compound; space group; case; experimental value; functional; remark; result
wolframite-type MoNiO4; -; +1.6% uniaxial strain parallel to [010]; unstrained MoNiO4 (C2/m): ordered moment 1.62 μB (for Ni, 1.5 K, neutron powder diffraction); TASK; -; maximum spin magnetic moment on a single atom 1.724 Bohr magnetons
MnUBa2O6; Fm-3m; -; -; SOGGA; -; maximum spin magnetic moment on a single atom 4.117 Bohr magnetons
(11-20) Ni3PtFe4 surface; R3m; 6.4 Å thick layer; -; r²SCAN; doubtful: the cells may differ in a second way, such as a distortion that only some of them made, so their differences needn't come from the stated change; maximum spin magnetic moment on a single atom 3.255 Bohr magnetons
alpha-Sr2VO4; I4/mmm; -1.5% biaxial strain in the (100) plane, other dimensions held; -; HSE06; doubtful: the cells may be in different spin or electronic states, so their differences needn't come from the stated change; maximum spin magnetic moment on a single atom 0.942 Bohr magnetons
(10-10) AlCo3Sc2 surface; P6_3/mmc; 8.7 Å thick layer; -; HSE06; -; maximum spin magnetic moment on a single atom 1.834 Bohr magnetons
Ba3IrO6; C2/m; +1.2% biaxial strain in the (010) plane; -; r²SCAN; doubtful: two programs disagree under PBEsol; "maximum spin magnetic moment on a single atom 1.652 Bohr magnetons; strain energy per atom 2.011 meV atom⁻¹"
Np4O4IBr3; I4mm; -; -; MVS; -; maximum spin magnetic moment on a single atom 3.918 Bohr magnetons
NiPdF6; R-3; -; -; r²SCAN; -; maximum spin magnetic moment on a single atom 1.703 Bohr magnetons
Au2V; Cmcm; biaxial ε∥ = +3.6%, (010) plane; -; HSE06; doubtful: the result may have an error that comes from the set-up or the analysis; maximum spin magnetic moment on a single atom 2.543 Bohr magnetons
NiCoKF6; Imma; -; -; r²SCAN; -; maximum spin magnetic moment on a single atom 3.190 Bohr magnetons
Sr3CuPtO6; C2/c; -; -; r²SCAN; not the ground state; maximum spin magnetic moment on a single atom 0.633 Bohr magnetons
VMo2Se5Te; Cm; freestanding sheet, thickness of 2 layers; -; HSE06+D3(BJ); -; maximum spin magnetic moment on a single atom 1.244 Bohr magnetons